Calculated properties

compound, symmetry, method, orientation-averaged linear thermal expansion coefficient α_L(300 K) [ppm/K], Grüneisen coefficient at a temperature of 300 K, heat capacity at constant pressure (300 K) [J/(mol K)], entropy at 298.15 K [J/(mol K)], experiment
rock salt PbSe, -, DFT (PBEsol), 18.17, 2.050, 50.76, 100.40, "linear thermal expansion coefficient 19.4 10⁻⁶/K (cubic, 300 K), Grüneisen parameter 1.65 (NaCl type), heat capacity 50.3 J/(mol K) (NaCl type, 300 K), standard entropy 102.5 J/(mol K) (298 K)"
orthorhombic ordered PtSe₀.₅S₀.₅, "Fmmm, orthorhombic", DFT (PBEsol), 3.039, 0.586, 45.16, 63.82, -
AlB2-type YB₂, -, DFT (PBEsol), 5.902, 1.202, 54.75, 45.99, "linear thermal expansion coefficient 9.4 10⁻⁶/K (in the basal plane, 300 to 900 K)"
A15 Mo3Al, Pm-3n, PET-OMAD-S (machine-learned potential), 6.075, 1.662, 90.12, 99.56, linear thermal expansion coefficient 7.7 10⁻⁶/K
CrB-type SrSi, -, r2SCAN meta-GGA, 13.00, 1.293, 47.92, 66.66, -
Y2CuIr, P4/mmm, DFT (PBEsol), 10.77, 1.704, 100.12, 166.44, -
MgCrO4, Cmcm, DFT (PBEsol), 10.48, 0.803, 107.52, 104.88, -
A15 IrMo₃, -, DFT (PBEsol), 6.729, 2.301, 99.00, 140.72, -